Calculated properties

Compound; Space group; Case; Theory; Remark; Result; experimental value
rock salt SnTe; No. 225; -; PET-OMAD-S (machine-learned potential); -; "directionally averaged linear coefficient of thermal expansion (CTE) at 300 K 15.87 ×10⁻⁶ K⁻¹; Grüneisen coefficient at a temperature of 300 K 1.568; constant-pressure heat capacity (Cp) at 300 K 50.30 J/(mol K); entropy at 298.15 K 99.94 J/(mol K)"; linear thermal expansion coefficient = 20.8 10⁻⁶/K (300 K), heat capacity = 12.422 cal/(mol K) (298 K), standard entropy = 98.7 J/(mol K) (298 K)
Ga2SbP; P-4m2; -; DFT (PBEsol); -; "directionally averaged linear coefficient of thermal expansion (CTE) at 300 K 6.131 ×10⁻⁶ K⁻¹; Grüneisen coefficient at a temperature of 300 K 0.753; constant-pressure heat capacity (Cp) at 300 K 92.36 J/(mol K); entropy at 298.15 K 131.08 J/(mol K)"; -
AlGaP2; No. 115; -; PET-OMAD-S (machine-learned potential); -; "directionally averaged linear coefficient of thermal expansion (CTE) at 300 K 3.792 ×10⁻⁶ K⁻¹; Grüneisen coefficient at a temperature of 300 K 0.526; constant-pressure heat capacity (Cp) at 300 K 85.48 J/(mol K); entropy at 298.15 K 97.20 J/(mol K)"; -
Sc4As3P; No. 221; -; DFT (PBEsol); -; "directionally averaged linear coefficient of thermal expansion (CTE) at 300 K 10.24 ×10⁻⁶ K⁻¹; Grüneisen coefficient at a temperature of 300 K 1.495; constant-pressure heat capacity (Cp) at 300 K 185.60 J/(mol K); entropy at 298.15 K 221.36 J/(mol K)"; -
rock salt ZrC; No. 225; -; PET-OMAD-S (machine-learned potential); -; "directionally averaged linear coefficient of thermal expansion (CTE) at 300 K 4.416 ×10⁻⁶ K⁻¹; Grüneisen coefficient at a temperature of 300 K 1.224; constant-pressure heat capacity (Cp) at 300 K 38.24 J/(mol K); entropy at 298.15 K 34.46 J/(mol K)"; linear thermal expansion coefficient = 6.7 10⁻⁶/K (B1 (NaCl), MC_x), heat capacity = 37.9 J/(mol K) (298 K), standard entropy = 33.3 J/(mol K) (298 K)
B3 AlAs; -; -; PET-OMAD-S (machine-learned potential); -; "directionally averaged linear coefficient of thermal expansion (CTE) at 300 K 3.844 ×10⁻⁶ K⁻¹; Grüneisen coefficient at a temperature of 300 K 0.484; constant-pressure heat capacity (Cp) at 300 K 44.40 J/(mol K); entropy at 298.15 K 56.46 J/(mol K)"; linear thermal expansion coefficient = 5.2 10⁻⁶/K (300 K), Grüneisen parameter = 0.66 (high-temperature value, thermal expansion), heat capacity = 45.8 J/(mol K) (cubic, 300 K), standard entropy = 60.2 J/(mol K) (cubic, 298 K)
NaCl-type CsF; -; -; DFT (PBEsol); -; "directionally averaged linear coefficient of thermal expansion (CTE) at 300 K 35.11 ×10⁻⁶ K⁻¹; Grüneisen coefficient at a temperature of 300 K 1.790; constant-pressure heat capacity (Cp) at 300 K 51.36 J/(mol K); entropy at 298.15 K 92.56 J/(mol K)"; linear thermal expansion coefficient = 31.7 10⁻⁶/K (B1, 303 to 348 K), Grüneisen parameter = 1.49 (NaCl structure, 298 K, thermal expansion data), heat capacity = 50.66 J/(mol K) (B1, 298 K), standard entropy = 92.8 J/(mol K) (298 K)
rock-salt ScSb; Fm-3m; at 3 GPa; PET-OMAD-S (machine-learned potential); -; "directionally averaged linear coefficient of thermal expansion (CTE) at 300 K 8.272 ×10⁻⁶ K⁻¹; Grüneisen coefficient at a temperature of 300 K 1.237; constant-pressure heat capacity (Cp) at 300 K 47.56 J/(mol K); entropy at 298.15 K 68.72 J/(mol K)"; -
AgAlTe2; I-42d; -; PET-OMAD-S (machine-learned potential); -; "directionally averaged linear coefficient of thermal expansion (CTE) at 300 K 5.833 ×10⁻⁶ K⁻¹; Grüneisen coefficient at a temperature of 300 K 0.636; constant-pressure heat capacity (Cp) at 300 K 94.76 J/(mol K); entropy at 298.15 K 167.52 J/(mol K)"; -
B3 AlP; -; -; DFT (LDA); -; "directionally averaged linear coefficient of thermal expansion (CTE) at 300 K 2.875 ×10⁻⁶ K⁻¹; Grüneisen coefficient at a temperature of 300 K 0.457; constant-pressure heat capacity (Cp) at 300 K 41.10 J/(mol K); entropy at 298.15 K 41.82 J/(mol K)"; linear thermal expansion coefficient = 4.5 10⁻⁶/K (300 K), heat capacity = 10 cal/(mol K) (298 K), standard entropy = 47.3 J/(mol K) (zincblende, 298.15 K)
LiAsF6; No. 148; -; DFT (PBEsol); doubtful; "directionally averaged linear coefficient of thermal expansion (CTE) at 300 K 52.27 ×10⁻⁶ K⁻¹; linear thermal expansion coefficient perpendicular to the c axis at 300 K 66.54 ×10⁻⁶ K⁻¹; α_c at 300 K 23.72 ×10⁻⁶ K⁻¹; Grüneisen coefficient at a temperature of 300 K 0.964; constant-pressure heat capacity (Cp) at 300 K 163.92 J/(mol K); entropy at 298.15 K 178.72 J/(mol K)"; heat capacity = 162.5 J/(mol K) (298.15 K, adiabatic calorimetry), standard entropy = 173.4 J/(mol K) (298.15 K, adiabatic calorimetry)
rock salt AgCl; -; -; DFT (LDA); -; "directionally averaged linear coefficient of thermal expansion (CTE) at 300 K 20.49 ×10⁻⁶ K⁻¹; Grüneisen coefficient at a temperature of 300 K 2.061; constant-pressure heat capacity (Cp) at 300 K 50.30 J/(mol K); entropy at 298.15 K 90.60 J/(mol K)"; linear thermal expansion coefficient = 30 10⁻⁶/K (cubic), Grüneisen parameter = 2.08 (rock salt, 300 K), heat capacity = 50.76 J/(mol K) (298 K), standard entropy = 96.23 J/(mol K) (chlorargyrite, 298.15 K)
rock salt ScN; No. 225; -; PET-OMAD-S (machine-learned potential); -; "directionally averaged linear coefficient of thermal expansion (CTE) at 300 K 7.911 ×10⁻⁶ K⁻¹; Grüneisen coefficient at a temperature of 300 K 1.653; constant-pressure heat capacity (Cp) at 300 K 37.76 J/(mol K); entropy at 298.15 K 29.42 J/(mol K)"; linear thermal expansion coefficient = 8.4 10⁻⁶/K (face-centred cubic, 293 to 1343 K), heat capacity = 37 J/(mol K), standard entropy = 7.1 cal/(mol K) (298 K)
Ag; Fm-3m; -; PET-OMAD-S (machine-learned potential); -; "directionally averaged linear coefficient of thermal expansion (CTE) at 300 K 17.08 ×10⁻⁶ K⁻¹; Grüneisen coefficient at a temperature of 300 K 2.377; constant-pressure heat capacity (Cp) at 300 K 25.13 J/(mol K); entropy at 298.15 K 40.63 J/(mol K)"; linear thermal expansion coefficient = 19 10⁻⁶/K (at STP), Grüneisen parameter = 2.4 (close-packed), heat capacity = 25.351 J/(mol K) (fcc, 298 K), standard entropy = 42.712 J/(mol K) (298 K)
rock salt BaSe; -; -; DFT (PBEsol); -; "directionally averaged linear coefficient of thermal expansion (CTE) at 300 K 13.88 ×10⁻⁶ K⁻¹; Grüneisen coefficient at a temperature of 300 K 1.452; constant-pressure heat capacity (Cp) at 300 K 49.82 J/(mol K); entropy at 298.15 K 91.26 J/(mol K)"; standard entropy = 89.6 J/(mol K) (298 K)
Sc2AgRh; No. 123; -; DFT (PBEsol); -; "directionally averaged linear coefficient of thermal expansion (CTE) at 300 K 12.54 ×10⁻⁶ K⁻¹; Grüneisen coefficient at a temperature of 300 K 1.992; constant-pressure heat capacity (Cp) at 300 K 99.16 J/(mol K); entropy at 298.15 K 149.68 J/(mol K)"; -